Q: What does r2SCAN+U give for La2NiCrO6 in P-1?
A: The largest atomic moment is 1.74 μB and the lead of parallel spins over the best other order is 9 meV per magnetic atom.

Q: What does r2SCAN+rVV10 give for V2SI2 in P-3m1?
A: The largest atomic moment is 2.37 μB, the magnetisation is 0.00 T and the lead of parallel spins over the best other order is -205.9 meV per magnetic atom.

Q: What does r²SCAN give for 9R-barium manganite?
A: The largest atomic moment is 2.43 μB, the magnetisation is 0.00 T and the lead of parallel spins over the best other order is -98 meV per magnetic atom.
When BaMnO3 (hexagonal, P63/mmc) is measured, the ordered moment is 3 μB (for Mn, 1.8 K).

Task: estimate the r2SCAN+U+rVV10 result for Ca2Cr2O5 in Ima2.
Answer: largest atomic moment 2.33 μB, magnetisation 0.00 T and lead of parallel spins over the best other order -41 meV per magnetic atom

Q: What does r²SCAN give for WFe4Al3 in I4/mmm?
A: The largest atomic moment is 0.72 μB, the magnetisation is 0.00 T, the size of the spin polarisation at Fermi level is 0.0 % and the lead of parallel spins over the best other order is -4 meV per magnetic atom.

Q: What does GGA-PBEsol give for CaY2Co2 in R-3m (remark: the magnetic order is undecided)?
A: The largest atomic moment is 0.30 μB, the magnetisation is 0.03 T, the size of the spin polarisation at Fermi level is 42 % and the lead of parallel spins over the best other order is 0.0 meV per magnetic atom.

Q: What does GGA-PBE give for Ag2MnSnSe4 in I-42m?
A: The largest atomic moment is 4.09 μB, the magnetisation is 0.00 T, the size of the spin polarisation at Fermi level is 0.0 % and the lead of parallel spins over the best other order is -11 meV per magnetic atom.

Task: estimate the GGA-PBEsol result for monoclinic wolframite-type CuWO4 in P2/c.
Answer: largest atomic moment 0.55 μB, magnetisation 0.00 T and lead of parallel spins over the best other order -25 meV per magnetic atom
When CuWO4 (triclinic cuproscheelite, P-1) is measured, the ordered moment is 0.67 μB (for Cu).

Task: estimate the r²SCAN result for ordered NiTe0.5Se1.5 in P21.
Answer: largest atomic moment 1.18 μB, magnetisation 0.00 T and size of the spin polarisation at Fermi level 3 %

Q: What does r2SCAN+U give for Li10Ni27Sn3O40 in P1 (remark: the magnetic order is undecided)?
A: The largest atomic moment is 1.70 μB.

Q: What does r²SCAN give for NpGaGe in Cc (remark: the magnetic order is undecided)?
A: The largest atomic moment is 3.71 μB, the magnetisation is 0.72 T, the size of the spin polarisation at Fermi level is 23 % and the lead of parallel spins over the best other order is 0.5 meV per magnetic atom.

Q: What does vdW-DF3-opt2 give for LaThI4 in Pmma (remark: the magnetic order is undecided)?
A: The largest atomic moment is 0.16 μB, the magnetisation is 0.03 T, the size of the spin polarisation at Fermi level is 35 % and the lead of parallel spins over the best other order is 14 meV per magnetic atom.

Task: estimate the GGA-PBE result for plutonium tetraboride in P4/mbm.
Answer: largest atomic moment 4.41 μB, magnetisation 0.00 T, size of the spin polarisation at Fermi level 0.0 % and lead of parallel spins over the best other order -133 meV per magnetic atom

Q: What does r²SCAN give for Mn3PtC in Pm-3m?
A: The largest atomic moment is 3.27 μB, the magnetisation is 0.00 T, the size of the spin polarisation at Fermi level is 0.0 % and the lead of parallel spins over the best other order is -160 meV per magnetic atom.

Q: What does r²SCAN give for Cr3OsO6(OH)2 in C2/m?
A: The largest atomic moment is 2.37 μB, the magnetisation is 0.56 T and the lead of parallel spins over the best other order is -111 meV per magnetic atom.

Q: What does GGA-PBE give for EuIrSi3 in I4mm?
A: The largest atomic moment is 6.60 μB, the magnetisation is 0.00 T, the size of the spin polarisation at Fermi level is 0.0 % and the lead of parallel spins over the best other order is -6 meV per magnetic atom.

Q: What does r2SCAN+rVV10 give for cesium copper trichloride in R-3?
A: The largest atomic moment is 0.57 μB, the magnetisation is 0.00 T and the lead of parallel spins over the best other order is -3 meV per magnetic atom.
Experimentally, CsCuCl3 (hexagonal, P6122) has an ordered moment of 0.58 μB (for Cu, 4.2 K).

Q: What does r2SCAN+U give for MnFeO2(OH)2 in Fdd2?
A: The largest atomic moment is 3.93 μB, the magnetisation is 0.00 T and the lead of parallel spins over the best other order is -93 meV per magnetic atom.

Q: What does r²SCAN give for franklinite (zinc ferrite)?
A: The largest atomic moment is 3.90 μB, the magnetisation is 0.00 T and the lead of parallel spins over the best other order is -34 meV per magnetic atom.
In experiments on ZnFe2O4 (Fd-3m), the ordered moment is 4 μB (for Fe, 4.2 K). In experiments on ZnFe2O4 (cubic spinel, Fd-3m), the saturation magnetisation is 0.289 T (film, nanostructure, 298 K, as-sputtered in 27 mTorr O2, nanocrystalline, cation-disordered).

Q: What does r2SCAN+rVV10 give for 2H-TaS2 in P63/mmc (remark: the magnetic order is undecided)?
A: The largest atomic moment is 0.30 μB and the size of the spin polarisation at Fermi level is 52 %.

Task: estimate the r²SCAN result for CoUTe2 in P4/nmm.
Answer: largest atomic moment 2.69 μB, magnetisation 0.21 T, size of the spin polarisation at Fermi level 58 % and lead of parallel spins over the best other order -45 meV per magnetic atom

Q: What does r²SCAN give for LiMgMn2S4 in P1?
A: The largest atomic moment is 3.83 μB, the magnetisation is 0.00 T and the lead of parallel spins over the best other order is -6 meV per magnetic atom.

Task: estimate the r2SCAN+U result for BiFeTeO6 in P-31c.
Answer: largest atomic moment 4.01 μB, magnetisation 0.00 T and lead of parallel spins over the best other order -4 meV per magnetic atom

Task: estimate the HSE result for Li4Fe3MoO8 in R3m.
Answer: largest atomic moment 3.86 μB, magnetisation 0.96 T and lead of parallel spins over the best other order 4 meV per magnetic atom